orthorhombic MoAsP (space group Pmn2_1) by r2SCAN meta-GGA -> density 6.323 g/cc, mean NN distance 2.337 Å, mean bond length at the As site for 4-fold coordination 2.463 Å, mean bond length at the P site for 4-fold coordination 2.384 Å
tetragonal SnPa3N4 (space group P4/mmm) by r2SCAN meta-GGA -> density 10.33 g/cc, signed distance to the hull of all other phases (positive above) -56 meV/atom, cohesive energy (E_coh) 6.94 eV atom⁻¹, density of states at the Fermi level 0.142 per eV per atom
tetragonal Ta4N5 (space group I4/m) by r2SCAN meta-GGA -> density 13.12 g/cc, signed distance to the hull of all other phases (positive above) 50 meV/atom, cohesive energy (E_coh) 7.43 eV atom⁻¹, density of states at the Fermi level 0.16 per eV per atom
amorphous Si49Al43Ta8 oxynitride with 30% N by a learned potential -> density 3.288 g/cc, number density 79.692 atoms/nm³, average cation CN 4.204
orthorhombic Sr5GeAs2 (space group Cmc2_1), no spin by r2SCAN meta-GGA -> density 4.18 g/cc, cohesive energy (E_coh) 3.39 eV atom⁻¹
double perovskite NbLa2LiO6 by r²SCAN+U -> density 6.10 g/cc, signed distance to the hull of all other phases (positive above) 5 meV/atom
tetragonal CaLiSb (space group P4/nmm) by r2SCAN meta-GGA -> density 3.73 g/cc, signed distance to the hull of all other phases (positive above) 22 meV/atom, cohesive energy (E_coh) 3.16 eV atom⁻¹
Fe42Co34B24 metallic glass by r2SCAN meta-GGA (remark: a learned potential made the glass) -> density 7.700 g/cc, mean coordination 12.225, bond length (mean) 2.428 Å, ΔEf -0.013 eV atom⁻¹
Sr2TeO5 (space group Pnma), no spin by r2SCAN meta-GGA -> density 5.73 g/cc, cohesive energy (E_coh) 4.83 eV atom⁻¹
hexagonal MnB3 (space group P-6m2) by r2SCAN meta-GGA -> density 4.95 g/cc, signed distance to the hull of all other phases (positive above) 104 meV/atom, cohesive energy (E_coh) 5.62 eV atom⁻¹, density of states at the Fermi level 0.15 per eV per atom
Li2GaRhTi2O8 (space group P212121) by r²SCAN+U -> density 4.74 g/cc, signed distance to the hull of all other phases (positive above) 11 meV/atom
orthorhombic In5Pd6Mg (space group Cmmm) by r2SCAN meta-GGA -> density 9.96 g/cc, signed distance to the hull of all other phases (positive above) 1 meV/atom, cohesive energy (E_coh) 3.80 eV atom⁻¹, density of states at the Fermi level 0.31 per eV per atom
orthorhombic CoScGe3 (space group Cmmm) by r2SCAN meta-GGA -> density 6.38 g/cc
anti-Ruddlesden–Popper Ca4As2O (space group I4/mmm) by r²SCAN+rVV10 -> density 3.46 g/cc, cohesive energy (E_coh) 4.53 eV atom⁻¹
alpha-As2Te3 (space group C2/m) by r²SCAN+D3(BJ) -> density 6.097 g/cc, mean NN distance 2.706 Å, unit cell dimension a 14.56 Å, cell length b 4.020 Å, c-axis lattice parameter 9.954 Å, β angle of the conventional unit cell 95.01 degrees [experiment: density = 6 g/cm³ (300 K), a = 14.337, b = 4.015, c = 9.887 Å (powder diffraction, on the paper's own axes)]
orthorhombic Na2Ge2Se5 (space group Cmcm) by r²SCAN+rVV10 -> density 3.97 g/cc, signed distance to the hull of all other phases (positive above) 14 meV/atom, cohesive energy (E_coh) 3.35 eV atom⁻¹ [experiment: Na2Ge2Se5 (orthorhombic, first modification): density = 4 g/cm³ (experimental density)]
triclinic Sn3Se7 (space group P-1) by r²SCAN+rVV10 -> density 5.77 g/cc, signed distance to the hull of all other phases (positive above) 20 meV/atom, cohesive energy (E_coh) 3.31 eV atom⁻¹
rhombohedral ordered Cs0.25K0.75HS (space group R3m) by r2SCAN meta-GGA -> density 2.071 g/cc, mean NN distance 1.888 Å, unit cell dimension a 10.29 Å, mean bond length at the K site for 3-fold coordination 2.994 Å, mean bond length at the Cs site for 3-fold coordination 2.966 Å
trigonal V4Ta2O9 (space group P321) by r²SCAN+U -> density 7.05 g/cc, signed distance to the hull of all other phases (positive above) 23 meV/atom
orthorhombic dirubidium chromate (space group Fddd) by r²SCAN+U -> density 3.37 g/cc [experiment: Rb2CrO4 (orthorhombic, Pnma): density = 3.518 g/cm³]
Sc3Se4 (space group R3m) by vdW-DF-cx -> density 4.74 g/cc, signed distance to the hull of all other phases (positive above) 89 meV/atom, density of states at the Fermi level 0.30 per eV per atom
Au2Sn (space group C2/m), no spin by r2SCAN meta-GGA -> density 13.28 g/cc, cohesive energy (E_coh) 3.44 eV atom⁻¹, density of states at the Fermi level 0.305 per eV per atom
HfZr2O6 (space group Pca21) by r2SCAN meta-GGA -> density 7.46 g/cc, signed distance to the hull of all other phases (positive above) 18 meV/atom, cohesive energy (E_coh) 7.61 eV atom⁻¹
orthorhombic Ni3Cr4V8Si (space group Cmmm) by r2SCAN meta-GGA -> density 6.86 g/cc, signed distance to the hull of all other phases (positive above) 62 meV/atom, cohesive energy (E_coh) 4.53 eV atom⁻¹, density of states at the Fermi level 1.00 per eV per atom